Computed values

At the r²SCAN+U level, K₃O₆Ra₂U [C2/m, #12] shows a magnetic moment of 0.08 Bohr magnetons per atom.
According to r²SCAN with HSE06 band edges, the fluorine vacancy in Au₂F₈Zn [P2₁/c, #14] (Wyck. 4e, frac. coords 0.07 0.1 0.19, defect's lowest-energy growth limit) (remark: further charges may be stable) has an energy of defect formation with the Fermi level at the gap centre of 1.02 eV.
At the r²SCAN level, Ni₃PtRu [P-1, #2] shows a plasma frequency of 3.22 eV, a √⟨v_F²⟩ of 2.00 ×10⁵ m/s, a product of resistivity and mean free path of 10.7 ×10⁻¹⁶ Ω m², a ħω_p,min of 2.92 eV, a largest principal plasma frequency of 3.54 eV and a resistivity–mean free path product along the best axis of 9.25 ×10⁻¹⁶ Ω m².
At the rMS-RPBEl level, Ag2SbGaTe4 [Aem2] shows a theoretical energy gap of 0.36 eV.
At the r²SCAN level, Cd₂F₆Mg [P4₂/mnm, #136] shows an energy above hull (E_hull) of 42 meV atom⁻¹, a cohesive energy per atom of 3.91 eV atom⁻¹ and a crystal density of 4.90 g cm⁻³.
At the r²SCAN level, C₃Ti₄Zn₃Zr₂ [C2/c, #15] shows a density of electronic states at εF of 0.50 per eV per atom.
According to r²SCAN+U, Co₃O₈Sn [P6₃mc, #186] has an average electron effective mass of 7.30 m_0.
At the r²SCAN shifted to the HSE06 gap level, BiScV2O8 [P-3m1] shows a zero-frequency electronic refractive index of 2.10, an ε∞ of 4.43, a real part of the complex refractive index at 589 nm of 2.18, a zero-frequency electronic birefringence Δn(0) of 0.096, a birefringence (λ = 589 nm) of 0.084 and an Abbe no. of 21.
At the r²SCAN+U+rVV10 shifted to the HSE06 gap level, NNiO₅P [Pmn2₁, #31] shows a zero-frequency electronic refractive index of 1.77, an ε∞ of 3.14, a real part of the complex refractive index at 589 nm of 1.86, a zero-frequency electronic birefringence Δn(0) of 0.266, a birefringence (λ = 589 nm) of 0.324 and an Abbe no. of 7.4.
According to HSE06, Ca₂NiPdSr₆ [Amm2, #38] has a theoretical energy gap of 0.00 eV.
At the r²SCAN shifted to the HSE06 gap + SOC level, cotunnite-type BaI₂ shows a refractive index na at 589 nm of 2.11, an index of refraction for b-polarized light (589 nm) of 2.11 and a refractive index along the c axis at 589 nm of 2.12.
According to LDA, ordered ScTlS₀.₅Se₁.₅ [P3m1, #156] has a ΔEf of -1.31 eV atom⁻¹.
According to r²SCAN+rVV10 with HSE06 band edges, the K₂O(111) (Fm-3m)/Ag₅SbS₄(010) (Cmc2₁) heterointerface has a valence band lineup (film measured from the substrate) of 0.83 eV and a conduction band lineup (film measured from the substrate) of 2.57 eV.
In experiments on NaBiS2 (alloy, Fm-3m), the band gap is 1.4 eV (nanostructure, optical absorption). At the PBEsol level, NaBiS2 [R-3m] shows a theoretical energy gap of 1.39 eV.
At the r²SCAN level, Al₈Ca₃Mg [R3m, #160] shows a calcium 3d density of states at the Fermi energy per eV per calcium atom of 0.40 and an aluminum 3p density of states at the Fermi energy per eV per aluminum atom of 0.34.
In the lab, GeO4Zr (I41/a) at ambient pressure shows a volume of 10.41 Å³/atom (diffraction). At the N12 level, GeO₄Zr [Cmmm, #65] (pressure: 6 GPa) shows an average volume per atom of 10.7 Å^3/atom.
According to CAM-B3LYP, half-Heusler NiSbY (using the r²SCAN-relaxed structure) has a theoretical min. direct gap of 3.54 eV.
According to HSE06, Ag₄Al₃Co [Pm, #6] (fixed CoAg₄Cu₃ cell) has a magnetic moment of 0.00 Bohr magnetons per atom.
At the HSE06 + SOC level, free carriers (electrons) in I₃Y [R-3, #148] shows a maximum PF/τ at 300 K of 26 ×10¹⁰ W/(m K² s), a maximum PF/τ at 600 K of 39 ×10¹⁰ W/(m K² s) and a maximum PF/τ at 900 K of 45 ×10¹⁰ W/(m K² s).
According to r²SCAN, neutral interstitial nitrogen in PdRh₂Y₅ [Fmmm, #69] (32-atom cell, μi = μi(pure element)) has a defect formation energy of -2.89 eV.
At the r²SCAN level, KRuS₃ [R-3m, #166] shows a ΔEf of -0.69 eV atom⁻¹.
According to r²SCAN, Hf₆Ir₅Ru [P2/m, #10] has a density of electronic states at εF of 0.51 per eV per atom.
According to r²SCAN+rVV10, K3NpSe4 [P2/c] has an absolute value of the spin moment μS at the Np site (SOC included) of 2.44 Bohr magnetons and an absolute value of the spin moment μS at the Se site (SOC included) of 0.13 Bohr magnetons.
According to PBEsol, Bi₂CaO₆Pd [R3, #146] has a lowest optical-branch frequency at the BZ center (negative for an imaginary mode) of 76.88 cm^-1.